{"formula": "C14H8Se2", "sg": "P21/c", "case": "on the lattice of C14H8S2", "xc": "mBEEF", "electron band mass [m_e]": 2.03}
{"formula": "ZrTcSb", "sg": "I4/mmm", "xc": "r2SCAN", "Zr 4d electron count per atom (filled states)": 3.1, "DOS-weighted average of E − EF over occupied Zr 4d states [eV]": -2.79, "Tc 4d electron count per atom (filled states)": 6.3, "DOS-weighted average of E − EF over occupied Tc 4d states [eV]": -2.60, "Sb 5s electron count per atom (filled states)": 1.5, "DOS-weighted average of E − EF over occupied Sb 5s states [eV]": -10.69}
{"formula": "1T-hafnium(IV) selenide", "sg": "P-3m1, No. 164", "expt.": "smallest direct gap 2.02 eV (1T, reflectivity)", "xc": "HSE06+D3(BJ)", "theoretical smallest direct gap [eV]": 2.242}
{"formula": "Y2Lu3Mg", "sg": "P4/mmm, No. 123", "xc": "PBEsol", "mean density of states in a window of roughly ±0.2 eV centred on EF [states/eV per atom]": 1.328, "shear modulus (VRH average) [GPa]": 25.92, "VRH Young's modulus [GPa]": 64.98, "C11 [GPa]": 79.95, "C12 [GPa]": 16.80, "C13 [GPa]": 35.99}
{"formula": "diamond cubic Si", "sg": "Fd-3m", "case": "P on Si's site next to Sb on Si's site", "xc": "HSE06", "(2+/1+) CTL above the VBM [eV]": 0.72, "(2+/1+) CTL below the CBM [eV]": 0.42, "(1+/0) CTL above the VBM [eV]": 0.77, "(1+/0) CTL below the CBM [eV]": 0.38}
{"formula": "Zr4BN", "sg": "Imma", "case": "(101) surface", "xc": "r2SCAN", "surface energy per unit area [J/m²]": 1.93}
{"formula": "β-WLa2O6", "sg": "P212121, No. 19", "case": "La_i, defect formation energy minimized over growth conditions", "xc": "r2SCAN with HSE06 band edges", "remark": "further charges may be stable", "ΔEf(q = +3) with the Fermi energy at the VBM [eV]": -7.22, "ΔEf(q = +2) with the Fermi energy at the VBM [eV]": -3.73, "ΔEf(q = +1) with the Fermi energy at the VBM [eV]": 0.25, "ΔEf(q = 0) with the Fermi energy at the VBM [eV]": 4.32}
{"formula": "Ga2PtPdCa", "sg": "I-4m2, No. 119", "xc": "r2SCAN", "unscreened plasma frequency [eV]": 4.68, "rms Fermi velocity ⟨v_F²⟩^(1/2) [×10⁵ m/s]": 5.70, "bulk resistivity × electron mean free path [×10⁻¹⁶ Ω m²]": 14.4, "lowest free-carrier plasma energy [eV]": 4.42, "largest intraband plasma frequency [eV]": 5.15, "best-axis ρλ [×10⁻¹⁶ Ω m²]": 14.0}
{"formula": "ZnNa2Ge2S6", "sg": "Cc, No. 9", "case": "electrons", "xc": "r2SCAN + spin-orbit coupling", "maximum PF/τ at 300 K [×10¹⁰ W/(m K² s)]": 9.0, "maximum PF/τ at 600 K [×10¹⁰ W/(m K² s)]": 16, "maximum PF/τ at 900 K [×10¹⁰ W/(m K² s)]": 20}
{"formula": "W7Ti", "sg": "P4/mmm, No. 123", "case": "(112) facet", "xc": "r2SCAN", "surface energy per unit area [J/m²]": 3.40}
{"formula": "Zr5CS5", "sg": "C2/m, No. 12", "xc": "r2SCAN", "ΔEf [eV atom⁻¹]": -1.69}
{"formula": "Mg2PbCl6", "sg": "P-31m, No. 162", "xc": "HSE06+BSE", "Eb^exc of the direct-exciton ground state [eV]": 0.861, "lowest dipole-allowed exciton energy [eV]": 4.404, "onset of the high-absorption region (α ≥ 10/μm) [eV]": 4.208, "optical reflectance for 589 nm light [%]": 12.90, "refractive index at 589 nm": 2.121}